Computed values

In experiments on Rh3CeB2 (P6/mmm), the volume is 13.34 Å³/atom (diffraction).
Q: What does r²SCAN give for Rh₃CeB₂ [P6/mmm]?
A: The average volume per atom is 13.3 Å³/atom.

Task: estimate the SevenNet-0 (machine-learned potential) result for Co₃Cr [I4/mmm].
Answer: average volume per atom 10.7 Å³/atom

Task: estimate the optB88-vdW result for Hf₂ZrS₃Se₃ [P3m1].
Answer: average volume per atom 24.1 Å³/atom

Task: estimate the r²SCAN result for Ga₂YLa [P4/mmm].
Answer: average volume per atom 24.7 Å³/atom

Task: estimate the GGA-PBEsol result for AgCuSb₂S₄ [Pmn2₁].
Answer: average volume per atom 21.2 Å³/atom

Task: estimate the r²SCAN result for PuCaLi₂F₈ [I4̄].
Answer: average volume per atom 12.2 Å³/atom

Q: What does SevenNet-l3i5 (machine-learned potential) give for AuEuTeF [P4/nmm]?
A: The average volume per atom is 22.2 Å³/atom.

Q: What does PET-MAD-S 1.6 (machine-learned potential) give for Cu₃Ta [Fm3̄m]?
A: The average volume per atom is 13.2 Å³/atom.